Calculated properties

[r2SCAN] CoVSi [#216]: average volume per atom = 13.0 Å^3/atom [experimental value: CoVSi (Pnma): volume = 12.23 Å³/atom (293 K, diffraction)]
[PET-OMAD-S (machine-learned potential)] Hf2CN [#123]: average volume per atom = 11.8 Å^3/atom
[LDA] NaMgAs [P4/nmm]: average volume per atom = 21.9 Å^3/atom [experimental value: volume = 23.26 Å³/atom (diffraction)]
[r2SCAN] AlCuRu2 [#25]: average volume per atom = 13.3 Å^3/atom
[LDA] Al3Cu2 [#164]: average volume per atom = 14.0 Å^3/atom
[r2SCAN] AlYGe [#194]: average volume per atom = 20.8 Å^3/atom [experimental value: AlYGe (Cmcm): volume = 20.31 Å³/atom (diffraction)]
[PBEsol] zinc-blende ZnSe [F-43m], at 1 GPa: average volume per atom = 22.0 Å^3/atom [experimental value: ZnSe (F-43m) at ambient pressure: volume = 22.55 Å³/atom (diffraction)]
[PBE] Au2ThGe2 [#139]: average volume per atom = 20.8 Å^3/atom
[r²SCAN+D4] Nb2Ti2S5 [#160]: average volume per atom = 16.5 Å^3/atom
[r2SCAN] NiRhSb2Te2 [Pm]: average volume per atom = 22.7 Å^3/atom
[r²SCAN+rVV10] SrBa2Cl6 [#139]: average volume per atom = 30.9 Å^3/atom
[PET-OMat-S (machine-learned potential)] half-Heusler CoZrSb: average volume per atom = 18.9 Å^3/atom
[r2SCAN] MgNi2Ga2Bi [P-3m1]: average volume per atom = 18.2 Å^3/atom
[MACE-MPA-0 (machine-learned potential)] Pb2SnSe3 [I4/mmm]: average volume per atom = 29.4 Å^3/atom
[LDA] WV [#221]: average volume per atom = 13.8 Å^3/atom
[PBEsol] Ta2ZrC3 [#164]: average volume per atom = 11.5 Å^3/atom
[PET-MAD-S 1.6 (machine-learned potential)] SiTiC [#65]: average volume per atom = 11.7 Å^3/atom
[PET-OMAD-S (machine-learned potential)] rock-salt potassium hydride: average volume per atom = 22.0 Å^3/atom [experimental value: volume = 23.15 Å³/atom (diffraction)]
[PBEsol] TiSiC2 [P63mc]: average volume per atom = 11.6 Å^3/atom
[PBEsol] Be [P63/mmc], -1.2% uniaxial strain along [0001]: average volume per atom = 7.7 Å^3/atom [experimental value: unstrained Be (P63/mmc): volume = 8.11 Å³/atom (diffraction)]
[BKS (force field)] rutile-type silica, -2.4% uniaxial strain parallel to [110]: average volume per atom = 7.5 Å^3/atom [experimental value: unstrained SiO2 (P42/mnm): volume = 7.79 Å³/atom (diffraction)]
[r2SCAN] Ca2Na [#164]: average volume per atom = 42.3 Å^3/atom
[r²SCAN+rVV10] MgAs2 [I4122]: average volume per atom = 23.9 Å^3/atom
[r²SCAN+U] Ni3La4O12 [#148], spin-restricted: average volume per atom = 11.3 Å^3/atom